Computed values

Crystal & Symmetry & Case & experiment & Method & Remark & Result \\
\hline
tetragonal Ca2MgZn3Sn4 & P-4m2, #115 & - & - & r2SCAN meta-GGA & - & plasma frequency 4.51 eV; rms Fermi velocity 9.88 ×10⁵ m/s; resistivity times mean free path 27.4 ×10⁻¹⁶ Ω m²; lowest plasma frequency 1.37 eV; highest plasma frequency 5.44 eV; resistivity times mean free path along best axis 19.5 ×10⁻¹⁶ Ω m² \\
tetragonal RhIn2 & P4/mmm, #123 & - & - & GGA-PBEsol & - & bulk modulus 111 GPa \\
tetragonal GaZrMoO6 & P42nm, #102 & T = 300 K & - & r²SCAN+U & - & lattice thermal conductivity (a) 5.1 W/(m K); lattice thermal conductivity (b) 5.1 W/(m K); lattice thermal conductivity (c) 4.6 W/(m K) \\
Lu2Fe3Ru & P63/mmc & - & - & r2SCAN meta-GGA & - & computed band gap 0.00 eV \\
monoclinic Nb3VRu & C2/m, #12 & - & - & r2SCAN meta-GGA & - & plasma frequency 5.02 eV; rms Fermi velocity 5.07 ×10⁵ m/s; resistivity times mean free path 10.9 ×10⁻¹⁶ Ω m²; lowest plasma frequency 4.18 eV; highest plasma frequency 6.03 eV; resistivity times mean free path along best axis 7.53 ×10⁻¹⁶ Ω m² \\
hexagonal WCo2RuP4 & P-6m2, #187 & - & - & r2SCAN meta-GGA & - & absorption of a small sphere in water (400 to 700 nm) 16 μm²/μm³; absorption of a small sphere in water (700 to 1350 nm) 4.5 μm²/μm³ \\
Sn3Ge3C4 & R3m & - & - & GGA-PBEsol & - & formation energy 0.85 eV per atom \\
orthorhombic Gd3OsO7 & Amm2, #38 & - & - & r²SCAN shifted to the HSE06 gap & - & computed onset above band gap 0.31 eV; onset of direct absorption at 10 per μm 2.92 eV; direct absorption at 589 nm 0.00 per μm; efficiency of an ideal solar cell 0.5 μm thick by direct absorption 8.5 % \\
trigonal HfZrTiN3 & P-3m1, #164 & - & - & r2SCAN meta-GGA & - & lattice constant a 3.161 Å; lattice constant c 15.38 Å; density 8.976 g/cm³; mean distance to the nearest neighbour 2.205 Å \\
MgSO4 & Cmcm & Mg vacancy, in the growth that favours it most & - & r²SCAN with HSE06 band edges & further charges may be stable & formation energy with Fermi level at valence band top (charge -1) 4.41 eV; formation energy with Fermi level at valence band top (charge -2) 7.21 eV \\
GdFeO3 & Pnma & - & Curie-Weiss temperature -4.3 K & r2SCAN meta-GGA & - & mean field temperature 835 K; Curie Weiss temperature -296 K; magnon bandwidth 96 meV \\
tetragonal La2Au4ZnGa3 & P-4m2, #115 & - & - & r2SCAN meta-GGA & - & absorption of a small sphere in water (400 to 700 nm) 24 μm²/μm³; absorption of a small sphere in water (700 to 1350 nm) 5.5 μm²/μm³ \\
C10H8IN3NiO & C2/m & - & - & r²SCAN+rVV10 & - & electrons per atom (filled shells, N 2p) 3.3; band centre from the valence band top (filled shells, N 2p) -5.88 eV; electrons per atom (filled shells, H 1s) 0.7; band centre from the valence band top (filled shells, H 1s) -6.55 eV; electrons per atom (filled shells, I 5p) 5.5; band centre from the valence band top (filled shells, I 5p) -1.23 eV \\
CdPbGeO4 & Pmc21 & on the lattice of CdSnGeO4 & - & r2SCAN meta-GGA & - & lowest optical phonon at the zone centre (negative if imaginary) 59.21 cm⁻¹ \\
orthorhombic Mg2CdAs2 & Fdd2, #43 & (100) slab & - & r²SCAN+rVV10 & - & surface energy 0.63 J/m² \\
tetragonal Y2RuAu & P4/mmm, #123 & 99Ru Mössbauer spectrum & - & r2SCAN meta-GGA & - & isomer shift against Ru metal (Ru) -0.11 mm/s; quadrupole coupling (Ru) 0.37 mm/s; field gradient Vzz (Ru) 4.72 ×10²¹ V/m²; field gradient's asymmetry (Ru) 0.00 \\
orthorhombic Ti2Sn & Cmcm, #63 & (001) slab, 11.1 Å thick film & - & HSE06 hybrid DFT & - & computed band gap 0.00 eV \\
tetragonal V5CuSi2 & P-4m2, #115 & - & - & TM & - & density of states within about 0.2 eV of the Fermi level 0.837 states/eV per atom \\
rhombohedral Fr2UTe3O12 & R-3m, #166 & - & - & r2SCAN meta-GGA & - & states at the Fermi level 0.093 per eV per atom \\
monoclinic NaSnF2Br & P21/m, #11 & - & - & r2SCAN meta-GGA & - & hole mass (harmonic mean over directions) 1.262 m_e \\
monoclinic Pb2O3 & P21/c, #14 & 4 GPa & Pb2O3 (P21/c) at ambient pressure: static permittivity 15 (powder, 300 K, dielectric measurement) & r2SCAN meta-GGA & - & static dielectric constant 28.3 \\
AuI(001) [P42/ncm]/YVO4(110) [I41/amd] stack & - & - & - & r²SCAN+rVV10 & - & work of separation 0.183 J/m²; shortest distance across 3.04 Å; interface dipole -0.0572 eV \\
orthorhombic TiSSe & I212121, #24 & -1% strain applied along the [010] axis & - & r2SCAN meta-GGA & - & computed band gap 1.29 eV \\
hexagonal Y3Pd3Al2 & P63/mcm, #193 & - & - & r2SCAN meta-GGA & - & colour CIELAB (L*) 78; colour CIELAB (a*) 0.00; colour CIELAB (b*) 10; colour CIELAB (C*) 10 \\
orthorhombic Ti6NbRh5 & Immm, #71 & (001) slab & - & RPBE & - & adsorption energy of Cl by RPBE -2.003 eV \\
tetragonal Ti12CoIn3 & P4/mmm, #123 & - & - & r2SCAN meta-GGA & - & nearest neighbours (Ti–Co) 2.70 Å; nearest neighbours (Ti–Ti) 2.70 Å; nearest neighbours (Ti–In) 2.94 Å \\
CrB-type YSi & - & - & - & r2SCAN meta-GGA & - & reflectance (450 nm) 44 %; reflectance (550 nm) 40 %; reflectance (633 nm) 43 %; reflectance (650 nm) 42 % \\
tetragonal Ba2ZnF6 & I4/mmm, #139 & - & - & r2SCAN meta-GGA & - & bulk modulus 67 GPa \\
trigonal NaNpTiO6 & P-31c, #163 & - & - & r2SCAN meta-GGA & - & mean Bader basin volume (Na) 8.9 Å³; mean Bader basin volume (Np) 13.5 Å³; mean Bader basin volume (Ti) 7.0 Å³; mean Bader basin volume (O) 15.6 Å³ \\
monoclinic La4N2Te2Se & C2/m, #12 & conduction-band electrons & - & r²SCAN + spin-orbit coupling & The undoped crystal's own electrons and holes change the coefficient by 10 μV/K or more up to 10¹⁸ per cm³ at 900 K, and the second set's often at heavier doping and lower temperature too. Those values hang on the gap, and on giving electrons and holes the same relaxation time. r2SCAN usually makes a gap too narrow. HSE06 gives these bands a gap of 1.21 eV & Seebeck coefficient at 300 K (doping 1e+18 per cm³) -573 μV/K; Seebeck coefficient at 300 K (doping 1e+19 per cm³) -375 μV/K; Seebeck coefficient at 300 K (doping 1e+20 per cm³) -184 μV/K; Seebeck coefficient at 300 K (doping 1e+21 per cm³) -35 μV/K \\
cubic MgZrAuPd & F-43m, #216 & - & - & EAM (force field) & - & bulk modulus 130 GPa \\
monoclinic C10H4Br2O3 & P21/c, #14 & - & - & r²SCAN+rVV10 & - & electrons per atom (filled shells, C 2p) 2.5; band centre from the valence band top (filled shells, C 2p) -5.24 eV; electrons per atom (filled shells, H 1s) 0.7; band centre from the valence band top (filled shells, H 1s) -6.05 eV; electrons per atom (filled shells, O 2p) 4.3; band centre from the valence band top (filled shells, O 2p) -3.92 eV \\